First-principles data

* MoSSe (Cm), +0.75% biaxial strain in the (100) plane: GFN1-xTB (tight binding) (remark: doubtful: it relaxed to a cell whose proportions differ from the given one's by over 8%) lowest zone-centre optic mode frequency (negative when imaginary) 93.20 1/cm
* HgGaBr4 (P-1), at 3 GPa: PET-MAD-S 1.6+D3(BJ) (machine-learned potential) lowest zone-centre optic mode frequency (negative when imaginary) 25.84 1/cm
* emplectite (CuBiS₂), -0.8% uniaxial strain along [001]: r2SCAN meta-GGA lowest zone-centre optic mode frequency (negative when imaginary) 26.52 1/cm, orientation-averaged phonon thermal conductivity at 300 K 2.817 W m⁻¹ K⁻¹, isotopically pure lattice thermal conductivity κ_pure at 300 K, averaged over x, y and z 2.820 W m⁻¹ K⁻¹; vs lab value: unstrained CuBiS2 (Pnma): thermal conductivity 0.5 W/(m K) (300 K)
* Ti₃MoIr₂ (Cmmm), +1% biaxial strain in the (001) plane, other dimensions held: r2SCAN meta-GGA lowest zone-centre optic mode frequency (negative when imaginary) 107.4 1/cm
* HfAl₂ (Cmmm): SevenNet-l3i5 (machine-learned potential) lowest zone-centre optic mode frequency (negative when imaginary) 95.24 1/cm
* LaYCo (Immm), -0.8% uniaxial strain along [100]: DFT (PBEsol) lowest zone-centre optic mode frequency (negative when imaginary) 56.84 1/cm
* PdNi2InSb (P3m1): HSE06 hybrid DFT lowest zone-centre optic mode frequency (negative when imaginary) 89.63 1/cm
* La₂N (P-3m1): HSE06 hybrid DFT lowest zone-centre optic mode frequency (negative when imaginary) 95.18 1/cm
* ZrV₂C₂ (R-3m): DFT (PBEsol) lowest zone-centre optic mode frequency (negative when imaginary) 146.5 1/cm
* ordered Ta₀.₂₅Nb₀.₇₅VAl (Pmm2), +0.5% biaxial strain in the (001) plane: r2SCAN meta-GGA lowest zone-centre optic mode frequency (negative when imaginary) 95.03 1/cm
* PtPdAgSb (F-43m): DFT (PBEsol) lowest zone-centre optic mode frequency (negative when imaginary) 101.3 1/cm
* Mg₄In₄Sn (I4/mmm): MACE-MPA-0 (machine-learned potential) lowest zone-centre optic mode frequency (negative when imaginary) 39.58 1/cm
* V₄N (Cmmm): PET-OMat-S (machine-learned potential) lowest zone-centre optic mode frequency (negative when imaginary) 106.0 1/cm
* LiIn2SbS2 (I-4m2): DFT (PBEsol) lowest zone-centre optic mode frequency (negative when imaginary) 40.34 1/cm, orientation-averaged phonon thermal conductivity at 300 K 7.598 W m⁻¹ K⁻¹, κ_lat ⊥ c at 300 K 9.361 W m⁻¹ K⁻¹, c-axis component of the lattice thermal conductivity tensor at 300 K 4.072 W m⁻¹ K⁻¹, isotopically pure lattice thermal conductivity κ_pure at 300 K, averaged over x, y and z 7.628 W m⁻¹ K⁻¹
* Ta7Ir (I4/mmm): HSE06 hybrid DFT lowest zone-centre optic mode frequency (negative when imaginary) 110.2 1/cm
* Tl₄As₃Bi (Amm2): DFT (PBEsol) lowest zone-centre optic mode frequency (negative when imaginary) 10.45 1/cm